DFT results

Q: What does r2SCAN give for C2 Ti1 V1 (#123)?
A: The density of states N(E) averaged over approximately EF ± 0.2 eV is 0.408 states/eV per atom, the average Fermi velocity is 4.595 10⁵ m/s, the G_VRH is 217.9 GPa, the Young's modulus (Voigt–Reuss–Hill average) is 522.9 GPa, the elastic stiffness constant C11 is 569.1 GPa and the elastic stiffness constant C12 is 167.0 GPa.

Q: What does r²SCAN+rVV10 give for As4 Si1 Sr4 (#121)?
A: The volume per atom is 28.5 A^3/atom.

Q: What does PBE give for S6 Sc1 Ti3 (#1)?
A: The volume per atom is 18.6 A^3/atom.

In the lab, CdSe (P63mc) shows a volume of 28.05 Å³/atom (diffraction).
Q: What does Stillinger-Weber (force field) give for cubic cadmium(II) selenide (#216)?
A: The volume per atom is 27.7 A^3/atom.

In the lab, CuCl2 (C2/m) shows a density of 3.39 g/cm³ (293 to 298 K) and a cohesive energy of 2.85 eV per atom (heats of formation).
Task: estimate the r2SCAN result for copper dichloride (#9).
Answer: crystallographic density Dx 3.45 g cm⁻³, energy relative to competing phases 36 meV atom⁻¹ and cohesion energy 2.88 eV/atom

In experiments on Ca1 Mg2 Sb2 (P-3m1), the thermal conductivity is 4.55 W/(m K) (polycrystal, 295 K, laser flash).
Q: What does PBEsol give for Ca1 Mg2 Sb2 (#164)?
A: The softest optical mode frequency at q = 0 (negative if unstable) is 77.63 cm-1, the mean phonon thermal conductivity κph at a temperature of 300 K is 4.925 W m⁻¹ K⁻¹, the basal-plane (⊥ c) lattice thermal conductivity at T = 300 K is 4.930 W m⁻¹ K⁻¹, the lattice contribution to the c-axis thermal conductivity at 300 K is 4.914 W m⁻¹ K⁻¹ and the isotropic average of the lattice thermal conductivity tensor at 300 K in the absence of isotopic disorder is 4.979 W m⁻¹ K⁻¹.

Task: estimate the r²SCAN+U result for Mn6 O7 Zn1 (#166).
Answer: max. atomic moment 4.26 μ_B, saturation magnetic polarisation Js 0.00 T and FM stabilisation energy against the most favourable competing order -60 meV per magnetic atom

Task: estimate the HSE06 result for monoclinic caesium tetraiodocadmate (#11).
Answer: theoretical smallest direct gap 3.77 eV

Task: estimate the r2SCAN result for the (101) surface of SrCu2As2 (I4/mmm) (3.9 Å film).
Answer: density of states N(E) averaged over approximately EF ± 0.2 eV 0.310 states/eV per atom

Q: What does r2SCAN give for Na3BiO3 (I-43m)?
A: The volume per atom is 15.8 A^3/atom.

Q: What does r2SCAN give for F6 Fe1 Pd1 (#13)?
A: The max. atomic moment is 3.88 μ_B, the saturation magnetic polarisation Js is 0.00 T and the FM stabilisation energy against the most favourable competing order is -29.2 meV per magnetic atom.

Q: What does r²SCAN+rVV10 give for Ag2 Ba1 Sn1 Te4 (#121)?
A: The ΔHf is -0.62 eV/atom.

Q: What does PW91 give for In1 W3 (#225)?
A: The ΔHf is 0.58 eV/atom.

Q: What does r2SCAN give for Ge1 Pd1 S1 (#146)?
A: The volume per atom is 17.3 A^3/atom.

Measurements on Bi1 Cl2 Cu1 Se1 (Pnma) find a band gap of 1.33 eV (powder, 300 K, diffuse reflectance).
Q: What does HSE06 give for Bi1 Cl2 Cu1 Se1 (#63)?
A: The theoretical smallest direct gap is 1.69 eV.

Q: What does a learned potential, Reuss's bound at 300 K, on a structure that the potential relaxed and DFT didn't give for Ba4 Bi3 (#220)?
A: The MLFF Reuss bound on the bulk modulus at T = 300 K is 27.1 GPa.